First-principles data

According to r2SCAN, BaTi3Nb4O17 in Cmcm has a volume per atom of 12.7 Å³/atom. At the r²SCAN+rVV10 level, C8H11N5 in P-1 shows a volume per atom of 9.0 Å³/atom. In experiments on C8H11N5 (P-1), the volume is 9.57 Å³/atom (173 K, diffraction).